Calculated properties

At the BEEF-vdW level, Ga3AsSb2 (space group Cm) shows a mean atomic volume of 23.3 Å³/atom.
At the DFT (r2SCAN) level, Sr4Ga3Al (space group Pmm2) shows a mean atomic volume of 31.8 Å³/atom.
At the PET-OMat-S (machine-learned potential) level, PtIrCe2Si2 (space group Imm2, orthorhombic) ((1,1) superlattice) shows a mean atomic volume of 20.8 Å³/atom.
According to PET-OMat-S (machine-learned potential), Pt3CuMo4 (space group Amm2, orthorhombic) has a mean atomic volume of 15.0 Å³/atom.
At the DFT (r2SCAN) level, GaMn3Hf2 (space group P6_3/mmc, hexagonal) shows a mean atomic volume of 16.4 Å³/atom.
According to hybrid DFT (HSE06), Mg2SeS3 (space group Pm, monoclinic) has a mean atomic volume of 21.6 Å³/atom.
At the MACE-MPA-0 (machine-learned potential) level, GaIn3PSb3 (space group Amm2, orthorhombic) shows a mean atomic volume of 32.3 Å³/atom.
At the vdW-DF-cx level, double perovskite WMgBa2O6 shows a mean atomic volume of 13.2 Å³/atom. Experiment gives WMgBa2O6 (Fm-3m) a volume of 13.32 Å³/atom (diffraction).
At the PET-MAD-S 1.6 (machine-learned potential) level, Cu3YAs2 (space group P-3m1, trigonal) shows a mean atomic volume of 16.2 Å³/atom.
According to MACE-MPA-0 (machine-learned potential), Al2CdO4 (space group Imma, orthorhombic) ((001)-plane biaxial strain: +3%) has a mean atomic volume of 11.3 Å³/atom.
According to MACE-MPA-0 (machine-learned potential), La3Pd2Ge4 (space group C2/m) (-1% uniaxial strain along [010]) has a mean atomic volume of 23.7 Å³/atom.
At the r²SCAN+rVV10 level, Ge5SbTe4 (space group I4/mmm, tetragonal) shows a mean atomic volume of 25.5 Å³/atom.
At the EAM (force field) level, FeNi3 (space group P4/mmm) (remark: not the ground state) shows a mean atomic volume of 11.1 Å³/atom. In experiments on FeNi3 (Pm-3m), the volume is 11.14 Å³/atom (diffraction).
According to DFT (PBEsol), OsGe2 (space group C2/m) has a mean atomic volume of 15.5 Å³/atom.
According to MS-B86bl, Au3Ga2 (space group P-3m1) has a mean atomic volume of 18.5 Å³/atom.
At the r²SCAN+rVV10 level, Al4IrNi3La4 (space group Pm, monoclinic) shows a mean atomic volume of 20.0 Å³/atom.